Calculated properties

Eu3Mg2Cu2P4 (space group P-3m1) by HSE12s -> volume per atom 21.6 A^3/atom
SrGeF6 (space group R-3) by DFT-LDA (remark: doubtful: it relaxed to a cell whose proportions differ from the given one's by over 8%) -> theoretical Eg 5.84 eV
rutile SnO2 (space group P4_2/mnm), gallium substitutional on tin neighboring an indium substitutional on tin (Ga_Sn–In_Sn) by HSE06 hybrid DFT (remark: the host may rearrange around Ga_Sn–In_Sn(0)) -> association energy (Fermi energy at the valence band edge, positive means attraction) 0.18 eV, association energy (neutral pair from neutral constituents, positive means attraction) 0.80 eV
LaY4Ag5 (space group P4/mmm) by r2SCAN meta-GGA -> electric field gradient Vzz at La -8.27 ×10²¹ V/m², η of the EFG at La 0.00, size of the La NMR quadrupolar coupling CQ 41.2 MHz, maximum lanthanum nuclear quadrupole resonance (NQR) frequency 8.83 MHz
LaSe2 (space group P4bm) by r2SCAN+rVV10 -> convex hull distance ΔE_hull 0.0 meV atom⁻¹, cohesive energy 5.25 eV/atom, D_calc 6.34 g/cm³
C12H38B4N2O6 (space group P-1) by r2SCAN+rVV10 -> conduction-band effective mass 1.80 m₀
GaSi5 (space group P-3m1) by PET-MAD-S 1.6 (machine-learned potential) (remark: doubtful: it relaxed to a cell whose proportions differ from the given one's by over 8%) -> wavenumber of the lowest-lying optical phonon at the Brillouin zone centre (negative if imaginary) -39.52 1/cm
NbRh3In2 (space group P4/mmm) by r2SCAN meta-GGA -> resistivity × MFP, worst axis 12.9 ×10⁻¹⁶ Ω m²
Ag8InSn2 (space group C2/m) by DFT (PBEsol) -> electronic DOS in a window of about ±0.4 eV centered on the Fermi energy 0.299 states/eV per atom
tetragonal Hf3Ge(110)/hexagonal tungsten disulfide (0001) junction by r2SCAN+rVV10 (remark: this method failed a lab check: work of separation) -> separation work 2.23 J m-2
L12 Fe3Ga (space group Pm-3m), double counting: fixed, bands: r2scan, kelvin: 600 by r2SCAN+DMFT at 600 K with a fixed double counting -> magnetic-ion PDOS normalized to the total DOS at the poorer DMFT gap edge (0 when the gap is absent or determined by a wide band) 0.00 %, average long-lived magnetic moment of the Fe atoms from DMFT 1.70 μB
CdI2-type TiTe2 by HSE06 hybrid DFT -> theoretical Eg 0.00 eV [expt.: band gap = 0 eV (metallic, no gap)]
VAsP (space group C2/m) by r2SCAN meta-GGA -> ε2^inter(3 eV) 23, ε2^inter(5 eV) 19
Nb(PF6)F4 (space group P-1) by r2SCAN+rVV10 -> electron effective mass for density of states calculations 15 m₀, electron effective density of states (Nc) at room temperature 1.4e+21 per cm³, energy difference between the first and second conduction bands 0.00 eV, effective hole mass for density of states calculations 29 m₀, NV (300 K) 3.9e+21 per cm³, energy separation ΔE to the next valence band 0.00 eV
Cs2CdH4 (space group Pnma) by r2SCAN meta-GGA -> conduction-band effective mass 0.69 m₀
ScV2Ga4 (space group I4/mmm) by r2SCAN meta-GGA -> rms vibrational amplitude of scandium in the c direction at 298 K 0.092 Å, r.m.s. amplitude of thermal vibration of Sc transverse to the c-axis at T = 298 K 0.081 Å, rms vibrational amplitude of vanadium in the c direction at 298 K 0.063 Å, r.m.s. amplitude of thermal vibration of V transverse to the c-axis at T = 298 K 0.065 Å, rms vibrational amplitude of gallium in the c direction at 298 K 0.087 Å, r.m.s. amplitude of thermal vibration of Ga transverse to the c-axis at T = 298 K 0.073 Å
Y3Ir2AuIn3 (space group P-62m) by r2SCAN meta-GGA -> plasma frequency ωp 3.94 eV, root-mean-square Fermi velocity 4.20 ×10⁵ m/s, product of resistivity and mean free path 15.1 ×10⁻¹⁶ Ω m², lowest plasma frequency ωp 3.19 eV, plasma frequency along the direction where it is highest 5.13 eV, product of resistivity and electron mean free path along the most favourable axis 10.3 ×10⁻¹⁶ Ω m²
Sr2V2O7 (space group C2/m), p-type conduction by r2SCAN + SOC -> thermopower at room temperature for a doping level of 1e+18 cm⁻³ 668 μV/K, thermopower at room temperature for a doping level of 1e+19 cm⁻³ 470 μV/K, thermopower at room temperature for a doping level of 1e+20 cm⁻³ 276 μV/K, thermopower at room temperature for a doping level of 1e+21 cm⁻³ 110 μV/K
GdHCl2 (space group P6_3/mmc) by r2SCAN+rVV10 shifted to the HSE06 gap -> static refractive index n(0) 1.92, optical dielectric constant 3.68, refractive index n (λ = 589 nm) 1.95, static electronic birefringence 0.110, optical anisotropy Δn (589 nm) 0.121, Abbe number 39
CsLiTl2Se2 (space group Pmc2_1) by r2SCAN+rVV10 -> electric field gradient Vzz at Cs -9.96 ×10²¹ V/m², η of the EFG at Cs 0.09, size of the Cs NMR quadrupolar coupling CQ 0.826 MHz, maximum cesium nuclear quadrupole resonance (NQR) frequency 0.177 MHz, electric field gradient Vzz at Li 0.26 ×10²¹ V/m², η of the EFG at Li 0.06
C20H24 (space group R-3) by r2SCAN+rVV10 -> convex hull distance ΔE_hull 116 meV atom⁻¹, cohesive energy 4.84 eV/atom, D_calc 1.14 g/cm³
P63mc MoN(10-10) on P-6m2 MoC(10-10), fit 2 by r2SCAN+rVV10 -> separation work 4.26 J m-2, minimum atom–atom distance between film and substrate 1.41 Å
LaMn2GeP (space group I4mm) by r2SCAN meta-GGA -> d ln M/d ln V 0.61, incompressibility K 71.2 GPa
Sc2Ir5SiB2(110) surface (space group P4/mbm), terminated by a half-occupied layer of Si, with ScIr2 beneath by r2SCAN meta-GGA -> isotropic part of the surface stress tensor (positive for tension) 3.3 N/m
CaMgSi (space group Pnma), self-trapped electron by r2SCAN meta-GGA (remark: no self-trapped carrier was found) -> self-trapping energy EST 0.00 eV
spinel ZnIn2S4, nickel substitutional on zinc (Ni_Zn) by r2SCAN with HSE06 band edges -> (+3/+1) defect level above the top of the valence band 0.12 eV, (+3/+1) defect level below the bottom of the conduction band 2.24 eV, (+1/0) defect level above the top of the valence band 0.55 eV, (+1/0) defect level below the bottom of the conduction band 1.81 eV, (0/-1) defect level above the top of the valence band 1.89 eV, (0/-1) defect level below the bottom of the conduction band 0.47 eV
YScCS (space group R3m) by optB88-vdW (remark: doubtful: it includes the strain energy of another functional's geometry) -> formation enthalpy -1.52 eV/atom
CsTbZnSe3 (space group Cmcm), at 300 K by r2SCAN+rVV10 -> lattice thermal conductivity along the a axis 2.5 W/m·K, b-axis lattice thermal conductivity 0.66 W/m·K, κL along c 1.4 W/m·K
cubic copper tantalum selenide (100)/cubic lanthanum aluminate (100) junction by r2SCAN+rVV10 -> minimum atom–atom distance between film and substrate 1.96 Å
ZnMoTeO6 (space group P21212), (001) surface, ending in 2 O over Mo by r2SCAN+rVV10 -> cleavage energy per unit area 34.2 meV Å⁻², isotropic part of the surface stress tensor (positive for tension) 0.1 N/m
Fe4Pt15Cu (space group P4/mmm) by r2SCAN meta-GGA -> formation enthalpy -0.27 eV/atom
InGa5Sb6 (space group P3m1) by r2SCAN+D4 -> formation enthalpy -0.19 eV/atom